Formula & Symmetry & System & Functional & Remark & Result & experiment \\
\hline
Sr3Ca3As4P2 & #189 & - & MS-B86bl & - & volume per atom 28.8 A^3/atom & - \\
La3Ag2Ga & P-3m1 & - & r²SCAN & - & 5d-projected local density of states at the Fermi level per eV per lanthanum atom 1.22; 4f-projected local density of states at the Fermi level per eV per lanthanum atom 0.11; 4d-projected local density of states at the Fermi level per eV per silver atom 0.086; 4s-projected local density of states at the Fermi level per eV per gallium atom 0.042; 4p-projected local density of states at the Fermi level per eV per gallium atom 0.46 & - \\
beta-GaS & - & As_{S} defect, at the chemical potential limit most favorable to the defect & r2SCAN+rVV10 with HSE06 band edges & - & ΔEf(q = 0) with the Fermi energy at the VBM 1.41 eV; ΔEf(q = -1) with the Fermi energy at the VBM 1.93 eV & - \\
TiNb3Sn2B2 (titanium niobium tin boride) & #156 & - & r²SCAN & - & wavelength of the dip in reflectivity 670 nm; reflectance at the dip minimum 44 % & - \\
Mg5Te4Se & #156 & temp. 300 K & r2SCAN+rVV10 & - & lattice contribution to the thermal conductivity along a within one grain of size 100 nm 4.9 W/(m K); b-axis lattice thermal conductivity of a single 100 nm grain 4.9 W/(m K); single-grain lattice thermal conductivity κl (c axis, 100 nm grain) 2.0 W/(m K) & - \\
TiSbS4 & P2/m & - & r2SCAN+rVV10 & metallic, and in good metals electrons carry most of the heat & Pugh's ratio B/G 1.55; longitudinal wave speed cL 4.26 km/s; transverse sound velocity 2.51 km/s; average elastic wave velocity vm 2.78 km/s; Debye temperature TD 296 K; minimum lattice thermal conductivity 0.66 W/(m K) & - \\
intermetallic V2MoFe & #123 & - & r²SCAN & - & mean imaginary part of the interband dielectric function from 800 to 2500 nm 38 & - \\
intermetallic BaSr4InAl5 & #187 & - & r²SCAN & - & average Bader charge of Ba 0.96 e; average Bader charge of Sr 1.23 e; average Bader charge of In -1.99 e; average Bader charge of Al -0.78 e & - \\
CsMnCl4 (cesium manganese chloride) & #12 & - & r2SCAN+U+rVV10 & - & maximum spin moment within an atomic sphere 3.65 μ_B & - \\
Pd8Cu2Sb (palladium copper antimonide) & #12 & - & r²SCAN & - & ε2^inter(0.5 eV) 87; ε2^inter(0.75 eV) 63; ε2^inter(1 eV) 47; ε2^inter(1.25 eV) 35; ε2^inter(1.5 eV) 28; ε2^inter(2 eV) 19 & - \\
RbLaTl2Br6 (rubidium lanthanum thallium bromide) & #146 & - & CAM-B3LYP & - & calculated widest gap in the density of states around EF 7.589 eV; calculated gap between the highest occupied and lowest unoccupied levels 7.589 eV & - \\
HfO2 & Pca21 & Al on Hf's site next to Sr on Hf's site & HSE06 & the host may rearrange around Al_Hf–Sr_Hf(+3); the host may rearrange around Al_Hf–Sr_Hf(0) & transition level (0/3+) above Ev 0.44 eV; transition level (0/3+) below Ec 5.65 eV & - \\
intermetallic SrHgSn & #186 & - & r2SCAN+rVV10 & - & mass density 7.90 g cm⁻³; energy above the lowest-energy combination of other phases -39 meV atom⁻¹; cohesion energy 2.72 eV per atom; total DOS at the Fermi energy 0.08 per eV per atom & - \\
B20 OsSi & - & - & LDA & - & volume per atom 13.2 A^3/atom & volume = 13.22 Å³/atom (diffraction) \\
MnSi4 (manganese silicide) & #229 & - & LDA & - & D(E) averaged from about 0.2 eV below to about 0.2 eV above EF 0.621 states/eV per atom; DOS spin polarization near EF -21.22 %; highest spin moment of any atom 1.060 μ_B & - \\
6H-perovskite Ba3ZnSb2O9 & - & - & HSEsol & - & optical dielectric constant 3.79 & - \\
intermetallic La3Ni4Al7 & #12 & - & r²SCAN & - & ħω_p 2.92 eV; Fermi velocity vF (rms) 3.46 ×10⁵ m/s; product of resistivity and mean free path 21.9 ×10⁻¹⁶ Ω m²; lowest free-carrier plasma energy 2.01 eV; maximum plasma frequency 4.02 eV; ρλ product along the best axis 12.6 ×10⁻¹⁶ Ω m² & - \\
Ag2Pt3O8 (silver platinum oxide) & #12 & - & r²SCAN & - & total DOS at the Fermi energy calculated with SOC 0.28 per eV per atom & - \\
KPuCl5 & C2/c & - & r2SCAN+rVV10 & - & Nv at 300 K 9.9e+19 cm^-3; VB1–VB2 splitting in the spin channel of the VBM 0.00 eV; energy distance to the opposite-spin VBM 0.58 eV & - \\
SrTlO2Br & #11 & (001) surface plane, 16.4 Å slab & HSE06 & - & conduction band minimum below the vacuum level 2.99 eV & - \\
half-Heusler HfCoSb & #216 & H_{i} defect, at the chemical potential limit most favorable to the defect & r2SCAN with HSE06 band edges & - & ΔEf(q = +1) with the Fermi energy at the VBM 0.60 eV; ΔEf(q = -1) with the Fermi energy at the VBM 2.99 eV & - \\
Ba4In2Te2Se5 & #127 & - & strained cells' stresses (r2SCAN) & - & AMSET input longitudinal modulus 52 GPa & - \\
Sc4C2TeS & #187 & - & r²SCAN & - & total DOS at the Fermi energy calculated with SOC 0.18 per eV per atom & - \\
Bi3SbTe6 & #166 & - & r2SCAN+rVV10 & - & relative change in cell parameter a (%) for a relative volume change of 1% 0.17; relative change in cell parameter c (%) for a relative volume change of 1% 0.65 & - \\